We ran r²SCAN on Ca7Hf12SnO32 (Cm) and found that its net spin moment is 0.0 μB/atom.
We ran r²SCAN+rVV10 on Sn<sub>3</sub>Te (No. 123) and found that its mean Bader atomic volume of tin is 27.8 Å³ and its mean Bader atomic volume of tellurium is 34.5 Å³.
We ran r²SCAN with HSE06 band edges on Hf<sub>2</sub>Au/Si(001) (remark: this method failed its lab check) and found that its n-type barrier height is 0.39 eV and its p-type barrier height is 0.72 eV.
When La3PdIn5 (P-62m) is calculated with r²SCAN, the real permittivity ε′ at 633 nm is -2.0 and the imaginary relative permittivity (2nk) at 633 nm is 26.
When ZnHfRuO6 (Pbcn) is calculated with r²SCAN+rVV10, the mean atomic volume is 11 A^3/atom.
We ran r²SCAN on Sr<sub>2</sub>CuAl (No. 38) and found that its B<sub>0</sub> is 30 GPa.
We ran r²SCAN on La<sub>4</sub>Cd<sub>3</sub>Tl (No. 166) and found that its number of 5d electrons per lanthanum atom in filled states is 2.4, its lanthanum 5d band centre (filled states only, Fermi level at zero) is -1.42 eV, its number of 4f electrons per lanthanum atom in filled states is 0.1, its lanthanum 4f band centre (filled states only, Fermi level at zero) is -0.88 eV, its number of 4d electrons per cadmium atom in filled states is 9.9 and its cadmium 4d band centre (filled states only, Fermi level at zero) is -8.91 eV.
We ran r²SCAN on BaBe(PO<sub>4</sub>)F (No. 9) and found that its Be quadrupolar coupling constant C<sub>Q</sub> (absolute value) is 0.092 MHz, its Be NQR frequency ν<sub>NQR</sub> (highest line) is 0.047 MHz, its zz component of the P electric-field-gradient tensor in its principal axis system is -1.71 ×10²¹ V/m², its EFG asymmetry (P) is 0.03, its zz component of the F electric-field-gradient tensor in its principal axis system is 4.74 ×10²¹ V/m² and its EFG asymmetry (F) is 0.08.
We ran r²SCAN+rVV10 on the (010) surface of Cd3Tl2Sb3 (C2/m) (ending in Cd3Tl2Sb3 over Cd3Tl2Sb3) and found that its mean tensile surface stress (τ<sub>11</sub> + τ<sub>22</sub>)/2 is 0.4 N/m.
We ran HSE06 on diffusion of interstitial silicon in BAs (zinc-blende, 2+ charge state) (remark: In r2SCAN a form with the displaced host atom further from the guest, or the host further rearranged, lies up to 0.8 eV below the lowest compact form; this method missed its lab check) and found that its ΔE<sub>m</sub> for three-dimensional migration is 1.57 eV.
When ZrN (Fm-3m) is measured, the bulk modulus is 216 GPa (single crystal, from measured single-crystal elastic constants). When rocksalt ZrN (No. 225) is calculated with BEEF-vdW, the B<sub>0</sub> is 245 GPa.
When Li2Tl2STeSe2 (P1) is calculated with r²SCAN, the electron band mass is 0.21 m₀.
When a free-standing 2D crystal of VSe<sub>2</sub> (No. 160) (3 layers) is calculated with r²SCAN+rVV10 (remark: doubtful), the VBM depth below vacuum is 5.5 eV.
We ran r²SCAN+rVV10 on C<sub>15</sub>H<sub>12</sub>N<sub>6</sub>O<sub>3</sub>Zn (No. 2) and found that its number of 3d electrons per zinc atom in filled states is 10, its centre of gravity of the occupied Zn 3d states with respect to the top of the valence band is -5.55 eV, its number of 2p electrons per carbon atom in filled states is 2.6, its centre of gravity of the occupied C 2p states with respect to the top of the valence band is -6.10 eV, its number of 2p electrons per oxygen atom in filled states is 4.6 and its centre of gravity of the occupied O 2p states with respect to the top of the valence band is -4.96 eV.
When YRu2Al2B (P4/mmm) is calculated with r²SCAN (remark: metallic, and in good metals electrons carry most of the heat), the electronic thermal conductivity LσT at 300 K (Wiedemann–Franz) is 28 W/m·K, the bulk-to-shear modulus ratio is 1.54, the longitudinal sound velocity is 6.81 km s⁻¹, the transverse elastic wave velocity v<sub>t</sub> is 4.01 km s⁻¹, the Debye velocity is 4.45 km s⁻¹, the T<sub>Debye</sub> is 528 K and the minimum lattice contribution to the thermal conductivity is 1.3 W/m·K.
When WGa<sub>12</sub>Al<sub>6</sub> (No. 148) is calculated with r²SCAN, the real permittivity ε′ at 633 nm is -17 and the imaginary relative permittivity (2nk) at 633 nm is 35.
When Cs<sub>2</sub>MnTe<sub>2</sub> (No. 72) is calculated with r²SCAN+rVV10, the max. atomic-sphere spin moment m<sub>s</sub> is 4.33 μB.
When BaRhZn<sub>2</sub> (No. 160) is calculated with r²SCAN, the ρλ product along the least favorable axis is 38.8 ×10⁻¹⁶ Ω m².
We ran r²SCAN+rVV10 with HSE06 band edges on copper-site nickel in stannite-type Cu<sub>2</sub>CdSiTe<sub>4</sub> (in the growth that favours it most) and found that its energy of defect formation with the Fermi level at the gap centre is 1.44 eV.
We ran r²SCAN on Ti3CoNi2 (P-3m1) and found that its ρλ product along the least favorable axis is 16.7 ×10⁻¹⁶ Ω m² and its spin polarization of the current is -8 %.
When CH<sub>7</sub>F<sub>5</sub>N<sub>4</sub>Zr (No. 62) is calculated with r²SCAN+rVV10, the N–H nearest-neighbor distance is 1.01 angstrom, the C–N nearest-neighbor distance is 1.33 angstrom, the H–F nearest-neighbor distance is 1.84 angstrom and the Zr–F nearest-neighbor distance is 1.97 angstrom.
We ran r²SCAN+U on Li<sub>12</sub>Mo<sub>5</sub>O<sub>17</sub> (No. 2) and found that its effective valence band density of states (300 K) is 3.6e+20 cm^-3, its valence-band separation E<sub>v1</sub> − E<sub>v2</sub> within the VBM spin channel is 0.02 eV and its separation of the valence-band edges of the two spin channels is 0.02 eV.
When BaIrO2 (Cmcm) (+1% biaxial strain in the (010) plane) is calculated with r²SCAN+SOC, the mean atomic volume is 18 A^3/atom.
We ran r²SCAN with HSE06 band edges on boron-site beryllium in Pb<sub>6</sub>B<sub>10</sub>O<sub>21</sub> (No. 2) (site 2i at 0.44 0.57 0.8) (remark: further charges may be stable) and found that its zero-phonon line energy E<sub>ZPL</sub> for capture of an electron by the defect with charge 0 is 3.42 eV, its E<sub>rel</sub> (e⁻ capture at q = 0) is 1.32 eV, its average vibrational quantum for electron capture by a centre of charge 0 is 85 meV, its classical electron capture barrier for charge state 0 is 0.84 eV, its emission maximum assuming radiative electron capture by a center of charge 0 is 2.10 eV and its emission linewidth at 300 K for electron capture by the 0 charge state is 0.82 eV.
We ran r²SCAN on Sc5Ga4Al (P4/mmm) and found that its density of states at the Fermi level is 0.39 per eV per atom.
When NaHoPd<sub>6</sub>O<sub>8</sub> (No. 200) is calculated with r²SCAN, the number of 5d electrons per holmium atom in filled states is 1.3, the holmium 5d band centre (filled states only, Fermi level at zero) is -4.96 eV, the number of 4d electrons per palladium atom in filled states is 8.6, the palladium 4d band centre (filled states only, Fermi level at zero) is -3.11 eV, the number of 2p electrons per oxygen atom in filled states is 4.9 and the oxygen 2p band centre (filled states only, Fermi level at zero) is -4.98 eV.
When InAl<sub>5</sub> (No. 123) is calculated with PBEsol, the mean atomic volume is 18 A^3/atom.
We ran HSE06 on LaAsO<sub>4</sub> (No. 141) and found that its mean atomic volume is 15 A^3/atom.
When CaAgGa<sub>2</sub>Al<sub>2</sub> (No. 164) is calculated with r²SCAN, the ρλ product along the least favorable axis is 18.0 ×10⁻¹⁶ Ω m².
When PtBi<sub>2</sub>S (No. 166) is calculated with r²SCAN, the ρλ product along the least favorable axis is 11.7 ×10⁻¹⁶ Ω m².
When C<sub>6</sub>H<sub>8</sub>AgBF<sub>4</sub>N<sub>4</sub> (No. 2) is calculated with r²SCAN+rVV10, the convex hull distance ΔE<sub>hull</sub> is 230 meV atom⁻¹, the E<sub>coh</sub> per atom is 4.71 eV/atom and the density ρ is 2.26 g/cm³.
We ran r²SCAN on La2AuP2O (C2/m) and found that its number of 5d electrons per lanthanum atom in filled states is 1.6, its lanthanum 5d band centre (filled states only, Fermi level at zero) is -3.86 eV, its number of 4f electrons per lanthanum atom in filled states is 0.2, its lanthanum 4f band centre (filled states only, Fermi level at zero) is -3.00 eV, its number of 5d electrons per gold atom in filled states is 9.5 and its gold 5d band centre (filled states only, Fermi level at zero) is -5.53 eV.